HfTaN2 [P63/mmc] / DFT (PBEsol) / volume: 10.9 Å³ per atom
Mo2RhAl [Pmmm] / r2SCAN meta-GGA / volume: 14.8 Å³ per atom
Cs3LaSm2S6 [C2/m] / r2SCAN+rVV10 / volume: 30.7 Å³ per atom
V3Ge2Sn [Imm2] / AM05 (remark: doubtful: it relaxed to a cell whose proportions differ from the given one's by over 8%) / volume: 17.6 Å³ per atom
Hf3Cu [P4/mmm] / r2SCAN+rVV10 / volume: 19.2 Å³ per atom
TaPd6Au [P4/mmm] / r2SCAN meta-GGA / volume: 15.4 Å³ per atom
LiMnGeO4 [Imma] / r2SCAN+U / volume: 10.1 Å³ per atom
BaSnO2 [Pmmn] / WC / volume: 23.5 Å³ per atom
HfPt4 [I4/m] / r2SCAN meta-GGA / volume: 16.1 Å³ per atom
In4Sn3 [R-3m] / r2SCAN meta-GGA / volume: 27.0 Å³ per atom
CdZn5S4Se2 [P3m1], at 2 GPa / WC / volume: 20.5 Å³ per atom
NaBO2 [Cmc2_1], +1.5% uniaxial strain along [010] / DFT (PBEsol) / volume: 13.1 Å³ per atom [experimental value: unstrained NaBO2 (R-3c): volume = 11.08 Å³/atom (diffraction)]
Y3AgPd8Bi4 [I4/mmm] / DFT (PBEsol) / volume: 19.8 Å³ per atom
A7 P [R-3m], -1% biaxial strain in the (0001) plane / rev-vdW-DF2 / volume: 16.0 Å³ per atom [experimental value: unstrained P (Cmce): volume = 19.03 Å³/atom (293 K, diffraction)]
Li2FeF4 [C2] / r2SCAN+U / volume: 11.8 Å³ per atom
CoTi4Se8 [C2/m] / r2SCAN meta-GGA / volume: 20.5 Å³ per atom